Computed values

At the OFR2 level, the Ta-Ru-Co-Ga compound TaRuCoGa (F-43m) shows a density of states within about 0.2 eV of the Fermi level of 0.370 states/eV per atom, a mean Fermi velocity of 3.389 10⁵ m/s, a spin polarisation near the Fermi level of 98.86 % and a largest spin moment on one atom of 0.925 μB.
At the r2SCAN level, the Y-Zn-Ga compound Y4ZnGa3 (P4/mmm) shows an electrons per atom (filled shells, Ga 4p) of 2.3 and a band centre from the Fermi level (filled shells, Ga 4p) of -2.00 eV.
According to r2SCAN+rVV10, the rubidium indium bromide Rb3InBr4 (I4/mmm) has an electrons per atom (filled shells, Rb 4p) of 6.0, a band centre from the valence band top (filled shells, Rb 4p) of -10.44 eV, an electrons per atom (filled shells, In 5s) of 1.9, a band centre from the valence band top (filled shells, In 5s) of -2.79 eV, an electrons per atom (filled shells, In 5p) of 0.8 and an electrons per atom (filled shells, Br 4p) of 5.7.
According to r2SCAN with HSE06 band edges, substitutional Fe on the Zn site in zinc aluminum sulfide ZnAl2S4 (Fd-3m) (in the growth that favours it most) has a formation energy with Fermi level in mid gap of 0.00 eV.
At the r2SCAN level, ScWMo2 (Imm2) shows a permittivity at 633 nm (ε1) of -2.9 and a permittivity at 633 nm (ε2) of 31.
According to r2SCAN+rVV10, the Ni-Mo compound NiMo5 (Cmmm) has a density of states within about 0.2 eV of the Fermi level of 1.171 states/eV per atom.
At the r2SCAN level, Ga2K2Sb2O7 (P-3m1) shows an electrons per atom (filled shells, K 3p) of 6.0, a band centre from the valence band top (filled shells, K 3p) of -11.75 eV, an electrons per atom (filled shells, Ga 4s) of 0.5, a band centre from the valence band top (filled shells, Ga 4s) of -5.53 eV, an electrons per atom (filled shells, Ga 4p) of 0.8 and a band centre from the valence band top (filled shells, Ga 4p) of -3.15 eV.
At the r2SCAN level, the Fe-Ni-Al compound FeNi6Al3 (P21/m) shows a magnetic moment of 0.46 μB/atom.
At the r2SCAN+U level, SrLaFeSnO6 (Pc) shows an elastic constant (C44) of 95.5 GPa, an elastic constant (C55) of 88.4 GPa, an elastic constant (C66) of 72.0 GPa, an elastic constant (C15) of 1.4 GPa, an elastic constant (C25) of 2.6 GPa and an elastic constant (C35) of -4.3 GPa.
At the r2SCAN+rVV10 level, the strontium calcium lanthanum telluride SrCa2LaTe4 (P2/m) shows a shear modulus of 26.4 GPa, a Young's modulus of 66.1 GPa, a Poisson ratio of 0.25, a density of 5.08 g/cm³, a hydrostatic bulk modulus of 44.5 GPa and a universal anisotropy index of 1.4.
At the r2SCAN level, YSr2SbO6 (P21/c) shows a rms displacement at 298 K (Sb, a) of 0.052 Å, a rms displacement at 298 K (Sb, b) of 0.052 Å, a rms displacement at 298 K (Sb, c) of 0.052 Å, a rms displacement at 298 K (O, a) of 0.087 Å, a rms displacement at 298 K (O, b) of 0.091 Å and a rms displacement at 298 K (O, c) of 0.089 Å.
According to r2SCAN+rVV10, the Ba-In-Bi compound BaIn2Bi2 (P63/mmc) has a states at the Fermi level per eV per atom of its element (Ba 5d) of 0.004, a states at the Fermi level per eV per atom of its element (In 5s) of 0.003, a states at the Fermi level per eV per atom of its element (In 5p) of 0.002, a states at the Fermi level per eV per atom of its element (Bi 6s) of 0.001 and a states at the Fermi level per eV per atom of its element (Bi 6p) of 0.011.
According to r2SCAN+rVV10, Tl2CdGeO4 (Pmn21) has an electron mass within layers of 0.42 m_e, an electron density of states mass of 0.80 m_e, an effective density of conduction states at 300 K of 1.8e+19 per cm³, a distance to the next conduction band of 0.37 eV, a hole mass of 0.88 m_e and a hole mass within layers of 0.64 m_e.
According to r2SCAN, Hf4GeSi (P4/mcc) has a volume of 18.9 Å³/atom.
According to r2SCAN+U, NpBrCl2 (Cc) has a magnetic moment of 1.00 μB/atom.
At the r2SCAN level, L12 Ni3Fe shows a magnetic moment of 1.33 μB/atom. Experimentally, it has a saturation moment per atom of 1.2 μB (Cu3Au type, 0 K, ordered state).
According to r2SCANh, the copper molybdenum oxide Cu2MoO4 (C2/c) (no spin) has a formation energy of -1.36 eV/atom.
At the r2SCAN level, the rubidium lanthanum oxide RbLaO2 (R-3m) (at 300 K) shows a cubic forces at classical thermal displacements percent of harmonic of 19, a four phonon percent of heat carrying phonons scattering of 14 and a tunnelling percent of conductivity of 4.
According to r2SCAN, the Ti-Mo-Zn compound Ti3MoZn2 (P4/mmm) has a resistivity times mean free path along worst axis of 25.4 ×10⁻¹⁶ Ω m².
At the MACE-MPA-0 (machine-learned potential) level, Mn4Ni5 (I4/mmm) (remark: not the ground state) shows a shear modulus (Hill average) of 83.77 GPa, a Young's modulus (Hill average) of 198.5 GPa, an elastic constant C11 of 234.1 GPa, an elastic constant C12 of 17.31 GPa, an elastic constant C13 of 71.56 GPa and an elastic constant C33 of 157.1 GPa.
At the r2SCAN level, Y4N3F (Cmmm) shows a wavelength (dip in reflectance) of 480 nm and a reflectance (dip in reflectance) of 11 %.
At the r2SCAN+U shifted to the HSE06 gap level, FeScO3 (Pnma) shows a refractive index at 589 nm (along a) of 2.39, a refractive index at 589 nm (along b) of 2.28 and a refractive index at 589 nm (along c) of 2.34.
According to r2SCAN, the Ag-Au-Zn compound AgAuZn5 (Imma) has a states at the Fermi level of 0.23 per eV per atom.
According to r2SCAN+rVV10, orthorhombic GeS has a hole mass (harmonic mean over directions) of 1.024 m_e. As measured, GeS (Pnma) has a hole mass of 2.44 m_e (orthorhombic layered, along c, 77 K, ARPES).
According to r2SCAN+rVV10, In4Br3F (Pmn21) has a mean Bader basin volume (In) of 27.9 Å³, a mean Bader basin volume (Br) of 36.0 Å³ and a mean Bader basin volume (F) of 14.4 Å³.
At the r2SCAN level, Sr3CaRh8 (R3m) shows an elastic constant (C11) of 179 GPa, an elastic constant (C12) of 97.4 GPa, an elastic constant (C13) of 92.2 GPa, an elastic constant (C33) of 179 GPa, an elastic constant (C44) of 38.9 GPa and an elastic constant (C14) of -3.3 GPa.
According to HSE06, the strontium zinc neptunium oxide SrZnNpO5 (C2/c) has a calculated least direct gap of 3.65 eV.
At the r2SCAN level, Nb5Si3 (I4/mcm) shows a rms displacement at 298 K (Nb, c) of 0.055 Å, a rms displacement at 298 K (Nb, perpendicular to c) of 0.054 Å, a rms displacement at 298 K (Si, c) of 0.064 Å and a rms displacement at 298 K (Si, perpendicular to c) of 0.057 Å.
At the r2SCAN level, ScGa7N8 (Cm) shows a shear modulus of 95 GPa and a Young's modulus of 244 GPa.
According to r2SCAN+rVV10, NbOIBr (C2) has an energy above hull of 0.0 meV/atom, a cohesive energy of 4.76 eV/atom, a density of 5.27 g/cm³ and a formation energy with spin-orbit coupling of -1.620 eV/atom.
According to r2SCAN+U, the barium zinc plutonium oxide Ba3ZnPu2O9 (P-3m1) has an electrons per atom (filled shells, Ba 5p) of 5.9, a band centre from the valence band top (filled shells, Ba 5p) of -11.27 eV, an electrons per atom (filled shells, Zn 3d) of 9.9, a band centre from the valence band top (filled shells, Zn 3d) of -4.46 eV, an electrons per atom (filled shells, Pu 6d) of 1.7 and a band centre from the valence band top (filled shells, Pu 6d) of -3.23 eV.
At the r2SCAN+rVV10 level, CoSi2 (111) (Fm-3m) on a HfSiO4 (101) (I41/amd) substrate (remark: this method failed a lab check: work of separation) shows a work of separation of 1.16 J/m².